Computed values

| compound | symmetry | case | functional | remark | result | measured |
|---|---|---|---|---|---|---|
| CrFeIr₂ | Pmmm | +2% biaxial strain in the (001) plane | PBEsol | doubtful | lattice constant a 2.703 Å; lattice constant b 3.680 Å; lattice constant c 5.268 Å; density 15.60 g/cm³; mean distance to the nearest neighbour 2.633 Å; shortest distance from Cr to its first shell of neighbours 2.634 Å | - |
| Nb₂Cr₃Fe | R3̄m | - | PBEsol | - | lattice constant a 4.757 Å; lattice constant c 12.12 Å; density 8.343 g/cm³; mean distance to the nearest neighbour 2.527 Å | - |
| c-Zr₃N₄ | I4̄3d | - | optB86b-vdW | - | lattice constant a 6.745 Å | a = 6.74 Å (cubic (c-Zr3N4)) |
| La₂BiTe | Cmme | +1.5% biaxial strain in the (001) plane | r2SCAN | - | lattice constant a 9.451 Å; lattice constant b 13.36 Å; lattice constant c 9.191 Å; density 7.031 g/cm³; mean distance to the nearest neighbour 3.291 Å; shortest distance from Te to its first shell of neighbours 3.289 Å | - |
| MgLa₂TiO₆ | C2/m | - | HSE06 | - | lattice constant a 9.610 Å; lattice constant b 5.524 Å; lattice constant c 5.576 Å; density 6.130 g/cm³; mean distance to the nearest neighbour 2.042 Å; β of the conventional cell 125.3 ° | - |
| Ba2SeTe | R-3m | - | HSE06 | - | lattice constant a 4.825 Å; lattice constant c 23.73 Å; density 5.010 g/cm³; mean distance to the nearest neighbour 3.384 Å; shortest distance from Ba to another atom 3.351 Å | - |
| Hf₂Sn | I4/mmm | - | PBEsol | - | lattice constant a 3.638 Å; lattice constant c 9.592 Å; density 12.45 g/cm³; mean distance to the nearest neighbour 3.017 Å | - |
| Ba₂NH | R3m | - | r2SCAN | - | lattice constant a 3.939 Å; lattice constant c 21.04 Å | - |
| Nb₂WSi₃C₆ | P3m1 | -2% uniaxial strain along [1-100] | r2SCAN | - | lattice constant a 3.142 Å; lattice constant c 16.46 Å; density 6.129 g/cm³; mean distance to the nearest neighbour 1.943 Å; shortest distance from Si to its first shell of neighbours 1.896 Å; longest distance from Si to its first shell of neighbours 1.927 Å | - |
| Ti3CrCN | Amm2 | spins up-up-down | PBEsol | - | lattice constant a 2.985 Å; lattice constant b 6.993 Å; lattice constant c 6.670 Å; density 5.285 g/cm³; mean distance to the nearest neighbour 1.995 Å | - |
| Cu₆InSn | P6̄m2 | - | r2SCAN | - | lattice constant a 5.500 Å; lattice constant c 4.263 Å; density 9.144 g/cm³; mean distance to the nearest neighbour 2.603 Å | - |
| ZnS | P4₂/mnm | - | r2SCAN | - | lattice constant a 6.550 Å; lattice constant c 3.835 Å; density 3.934 g/cm³; mean distance to the nearest neighbour 2.306 Å; mean distance from Zn to its 4 nearest neighbours 2.338 Å | ZnS (wurtzite, P63mc): density 4.087 g/cm³ (298 K, artificial, 0.15% Fe total impurity) |
| ordered Ge₀.₇₅Si₀.₂₅ | C2/m | - | r2SCAN | - | lattice constant a 25.98 Å; lattice constant b 3.971 Å; lattice constant c 6.863 Å; density 4.634 g/cm³; mean distance to the nearest neighbour 2.409 Å; β of the conventional cell 95.00 ° | - |
| C₃H₅N₃O₈ | Cmc2₁ | - | r2SCAN+D3(BJ) | - | lattice constant a 13.97 Å; lattice constant b 9.452 Å; lattice constant c 5.728 Å; density 1.853 g/cm³; mean distance to the nearest neighbour 1.179 Å; shortest distance from C to its first shell of neighbours 1.087 Å | a = 14.046, b = 9.607, c = 5.903 Å (293 K, diffraction, on the paper's own axes) |
| Ga4AlAs5 | Imm2 | - | r2SCAN | - | lattice constant a 4.011 Å; lattice constant b 20.05 Å; lattice constant c 5.667 Å; density 4.960 g/cm³; mean distance to the nearest neighbour 2.453 Å | - |
| Cu3AlS4 | I-42m | +0.75% uniaxial strain along [001] | r2SCAN | - | lattice constant a 5.191 Å; lattice constant c 10.64 Å; density 4.006 g/cm³; mean distance to the nearest neighbour 2.266 Å; shortest distance from Al to its first shell of neighbours 2.267 Å; longest distance from Al to its first shell of neighbours 2.267 Å | - |
| BaSbGaS₄ | P2₁/m | Ge substituting for Ga, 1 in 4 | PBEsol | - | lattice constant a 6.699 Å; lattice constant b 6.665 Å; lattice constant c 8.386 Å; mean distance from the doped site to its 4 nearest neighbours 2.217 Å; change in volume per atom -1.049 % | - |
| Mo₃Si₄C₇ | R3m | at 7.5 GPa | r2SCAN | - | lattice constant a 3.070 Å; lattice constant c 56.72 Å; density 5.213 g/cm³; mean distance to the nearest neighbour 1.896 Å | - |
| Li₂Pd₃B | P4₃32 | - | rVV10 | - | lattice constant a 6.859 Å | a = 6.7 Å (polycrystal, electron diffraction) |
| B1 NaI | - | - | HSE06 | - | lattice constant a 6.490 Å | a = 6.5 Å |
| VP₂O₇ | P1 | - | HSE06 | - | lattice constant a 4.346 Å; lattice constant b 8.096 Å; lattice constant c 8.092 Å | - |
| ordered In₀.₆Ga₀.₄P₀.₄As₀.₆ | Imm2 | -2.4% biaxial strain in the (010) plane | HSE06 | - | lattice constant a 4.023 Å; lattice constant c 28.66 Å; density 5.281 g/cm³; mean distance to the nearest neighbour 2.478 Å; shortest distance from P to its first shell of neighbours 2.382 Å; longest distance from P to its first shell of neighbours 2.539 Å | - |
| ZnPd₂Cu | Fm3̄m | - | r2SCAN | - | lattice constant a 6.001 Å; density 10.51 g/cm³; mean distance to the nearest neighbour 2.598 Å | - |
| ordered ScIn₀.₅Ga₀.₅O₃ | R3 | - | r2SCAN | - | lattice constant a 5.301 Å; lattice constant c 14.20 Å; density 5.339 g/cm³; mean distance to the nearest neighbour 2.028 Å; shortest distance from Sc to its first shell of neighbours 2.057 Å; longest distance from Sc to its first shell of neighbours 2.195 Å | - |